DFT results

Within PBE, AlGaN2 in P3m1 (remark: without LO-TO splitting) is found to have a highest phonon wavenumber at q = 0 (without LO–TO splitting) of 685 cm⁻¹.
rock-salt TiC in Fm-3m (at 9 GPa) was studied in AM05 (remark: without LO-TO splitting), where its highest phonon wavenumber at q = 0 (without LO–TO splitting) equals 578 cm⁻¹.
rhombohedral TiVMoC2 in R3m was studied in PBEsol (remark: without LO-TO splitting), where its highest phonon wavenumber at q = 0 (without LO–TO splitting) equals 691 cm⁻¹.
Within LDA, hcp Hf in P63/mmc (at 4.5 GPa) (remark: without LO-TO splitting) is found to have a highest phonon wavenumber at q = 0 (without LO–TO splitting) of 125 cm⁻¹.
rhombohedral Zn2SiO4 in R-3 was studied in r2SCAN (remark: without LO-TO splitting), where its highest phonon wavenumber at q = 0 (without LO–TO splitting) equals 976 cm⁻¹.
tetragonal Ga2AlAs3 in I-4m2 (ε_[100] = +1.5%, uniaxial) was studied in PBEsol (remark: without LO-TO splitting), where its highest phonon wavenumber at q = 0 (without LO–TO splitting) equals 367 cm⁻¹.
Within r2SCAN, rhombohedral ordered Ba0.5Sr0.5TiO3 in R3m (remark: without LO-TO splitting) is found to have a highest phonon wavenumber at q = 0 (without LO–TO splitting) of 805 cm⁻¹.
Within PBEsol, CsSbF6 in R-3 (remark: without LO-TO splitting) is found to have a highest phonon wavenumber at q = 0 (without LO–TO splitting) of 631 cm⁻¹.
cubic TaAg3 in Pm-3m was studied in PET-OMAD-S (machine-learned potential) (remark: without LO-TO splitting), where its highest phonon wavenumber at q = 0 (without LO–TO splitting) equals 167 cm⁻¹.
Within PBEsol, tetragonal ordered Cd0.5Zn0.5S in P-4m2 (P = 2 GPa) (remark: without LO-TO splitting) is found to have a highest phonon wavenumber at q = 0 (without LO–TO splitting) of 318 cm⁻¹.
tetragonal Sb2GaP2As in I-4m2 was studied in PET-OMAD-S (machine-learned potential) (remark: without LO-TO splitting), where its highest phonon wavenumber at q = 0 (without LO–TO splitting) equals 332 cm⁻¹.
Within PET-OMAD-S (machine-learned potential), trigonal BaAlSiH in P3m1 (remark: without LO-TO splitting) is found to have a highest phonon wavenumber at q = 0 (without LO–TO splitting) of 1212 cm⁻¹.
Within PBEsol, tetragonal ordered CdSe0.5S0.5 in P-4m2 (ε_[100] = -1%, uniaxial) (remark: without LO-TO splitting) is found to have a highest phonon wavenumber at q = 0 (without LO–TO splitting) of 252 cm⁻¹.
Within r2SCAN+D4, rhombohedral Li3BiSe2Br2 in R-3m (remark: without LO-TO splitting) is found to have a highest phonon wavenumber at q = 0 (without LO–TO splitting) of 330 cm⁻¹.
BiScTe3 in C2/m was studied in r2SCAN+rVV10 (remark: without LO-TO splitting), where its highest phonon wavenumber at q = 0 (without LO–TO splitting) equals 225 cm⁻¹.
Measurements on unstrained CaMgC2O6 (R-3) find a highest zone-centre phonon of 1441 cm⁻¹ (295 K, Raman). dolomite CaMgC2O6 (-1% isotropic strain within the (0001) plane) was studied in PBEsol (remark: without LO-TO splitting), where its highest phonon wavenumber at q = 0 (without LO–TO splitting) equals 1449 cm⁻¹.
Within r2SCAN, CrB-type NiB (ε_biax = +3% in the (001) plane, all other strains zero) (remark: without LO-TO splitting) is found to have a highest phonon wavenumber at q = 0 (without LO–TO splitting) of 764 cm⁻¹.
When unstrained GaAs (F-43m) is measured, the highest zone-centre phonon is 269.1 cm⁻¹ (polycrystal, 295 K, micro-Raman). zinc-blende GaAs in F-43m (-2.4% uniaxial strain along [110]) was studied in PBEsol (remark: without LO-TO splitting), where its highest phonon wavenumber at q = 0 (without LO–TO splitting) equals 270 cm⁻¹.
Within PET-OMat-S (machine-learned potential), W2NbCN2 in P3m1 (remark: without LO-TO splitting) is found to have a highest phonon wavenumber at q = 0 (without LO–TO splitting) of 694 cm⁻¹.
rhombohedral BaHgO2 in R-3m was studied in PBEsol (remark: without LO-TO splitting), where its highest phonon wavenumber at q = 0 (without LO–TO splitting) equals 638 cm⁻¹.
Within r2SCAN, hexagonal LiSrAs in P-6m2 (remark: without LO-TO splitting) is found to have a highest phonon wavenumber at q = 0 (without LO–TO splitting) of 401 cm⁻¹.
rhombohedral ordered Mg0.5Zn0.5Se in R-3m was studied in SevenNet-l3i5 (machine-learned potential) (remark: without LO-TO splitting), where its highest phonon wavenumber at q = 0 (without LO–TO splitting) equals 232 cm⁻¹.
Within r2SCAN+D4, orthorhombic MoTe2O7 in Pmn2_1 (remark: without LO-TO splitting) is found to have a highest phonon wavenumber at q = 0 (without LO–TO splitting) of 920 cm⁻¹.
Within r2SCAN, rhombohedral CaNH in R3m (remark: without LO-TO splitting) is found to have a highest phonon wavenumber at q = 0 (without LO–TO splitting) of 3335 cm⁻¹.